Crystal & Symmetry & Case & Functional & Remark & Result & lab value \\
\hline
1T-Se$_{2}$Sn & P$\bar{3}$m1, #164 & - & DFT-PBEsol & - & calculated least direct gap 0.96 eV & smallest direct gap 1.62 eV (optical measurement) \\
C$_{2}$ClLa$_{2}$ & C2/c, #15 & - & DFT (r2SCAN) & metallic, and in good metals electrons carry most of the heat & bulk over shear modulus 2.04; longitudinal sound speed 4.22 km/s; transverse sound speed 2.30 km/s; mean sound speed 2.56 km/s; Debye temperature 276 K; minimum lattice thermal conductivity 0.64 W/(m K) & - \\
hexagonal La2O3 & P-3m1 & Si on La's site next to Zr on La's site & hybrid DFT (HSE06) & - & metastable transition level above valence band (+2/+1) 4.78 eV; metastable transition level below conduction band (+2/+1) 0.52 eV & - \\
AgCeNaS$_{3}$ & P2$_{1}$/m, #11 & - & r²SCAN + spin-orbit coupling & - & r2SCAN gap with the coupling 0.70 eV & - \\